First-principles data

1. Rh<sub>2</sub>CuAl [P4/mmm, tetragonal]: DFT-PBEsol lowest optical phonon at the zone centre (negative if imaginary) 97.07 cm⁻¹, mean linear thermal expansion coefficient at 300 K 9.114 10⁻⁶/K, mean Grüneisen parameter at 300 K 1.970, heat capacity at constant pressure at 300 K 95.08 J/(mol K), entropy at 298.15 K 115.48 J/(mol K)
2. ordered Mg<sub>0.5</sub>Zn<sub>0.5</sub>Te [R3m, rhombohedral]: DFT-PBEsol lowest optical phonon at the zone centre (negative if imaginary) 39.19 cm⁻¹, mean linear thermal expansion coefficient at 300 K 6.602 10⁻⁶/K, mean Grüneisen parameter at 300 K 0.646, heat capacity at constant pressure at 300 K 47.66 J/(mol K), entropy at 298.15 K 79.90 J/(mol K)
3. hcp Ru [P63/mmc], at 6 GPa: PET-OMAD-S (machine-learned potential) lowest optical phonon at the zone centre (negative if imaginary) 212.8 cm⁻¹, mean linear thermal expansion coefficient at 300 K 5.434 10⁻⁶/K, thermal expansion coefficient across the c axis at 300 K 3.950 10⁻⁶/K, thermal expansion coefficient along the c axis at 300 K 8.400 10⁻⁶/K, mean Grüneisen parameter at 300 K 1.968, heat capacity at constant pressure at 300 K 23.03 J/(mol K); vs expt.: Ru (hcp, P63/mmc) at ambient pressure: linear thermal expansion coefficient 6.4 10⁻⁶/K, linear thermal expansion coefficient 6.7 10⁻⁶/K (in the basal plane, 300 K); Ru (hexagonal, P63/mmc) at ambient pressure: linear thermal expansion coefficient 8.8 10⁻⁶/K (along c, 323 K), heat capacity 24.1 J/(mol K) (298 K)
4. ordered Cd<sub>0.5</sub>Zn<sub>0.5</sub>Se [P3m1, trigonal]: DFT-PBEsol lowest optical phonon at the zone centre (negative if imaginary) 38.00 cm⁻¹, mean linear thermal expansion coefficient at 300 K 5.606 10⁻⁶/K, thermal expansion coefficient across the c axis at 300 K 6.431 10⁻⁶/K, thermal expansion coefficient along the c axis at 300 K 3.957 10⁻⁶/K, mean Grüneisen parameter at 300 K 0.600, heat capacity at constant pressure at 300 K 47.94 J/(mol K)
5. wurtzite CdSe: DFT-PBEsol lowest optical phonon at the zone centre (negative if imaginary) 29.81 cm⁻¹, mean linear thermal expansion coefficient at 300 K 3.407 10⁻⁶/K, thermal expansion coefficient across the c axis at 300 K 3.853 10⁻⁶/K, mean Grüneisen parameter at 300 K 0.377, heat capacity at constant pressure at 300 K 48.18 J/(mol K), entropy at 298.15 K 86.56 J/(mol K); vs expt.: linear thermal expansion coefficient 3.8 10⁻⁶/K (300 K), linear thermal expansion coefficient 4.13 10⁻⁶/K (in the basal plane, 300 K, handbook value), heat capacity 48.2 J/(mol K), standard entropy 84.5 J/(mol K) (α, single crystal, 298.15 K, vapour pressure)
6. ordered InP<sub>0.75</sub>As<sub>0.25</sub> [P-43m, cubic]: DFT-PBEsol lowest optical phonon at the zone centre (negative if imaginary) 57.29 cm⁻¹, mean linear thermal expansion coefficient at 300 K 4.674 10⁻⁶/K, mean Grüneisen parameter at 300 K 0.613, heat capacity at constant pressure at 300 K 45.98 J/(mol K), entropy at 298.15 K 67.96 J/(mol K)
7. MoPt2-type VPt2 [Immm]: DFT-PBEsol lowest optical phonon at the zone centre (negative if imaginary) 110.6 cm⁻¹, mean linear thermal expansion coefficient at 300 K 7.789 10⁻⁶/K, mean Grüneisen parameter at 300 K 2.321, heat capacity at constant pressure at 300 K 73.47 J/(mol K), entropy at 298.15 K 102.84 J/(mol K)
8. CaRu<sub>2</sub>P<sub>2</sub> [I4/mmm, tetragonal]: DFT-PBEsol lowest optical phonon at the zone centre (negative if imaginary) 165.0 cm⁻¹, mean linear thermal expansion coefficient at 300 K 10.97 10⁻⁶/K, mean Grüneisen parameter at 300 K 1.601, heat capacity at constant pressure at 300 K 112.40 J/(mol K), entropy at 298.15 K 124.85 J/(mol K)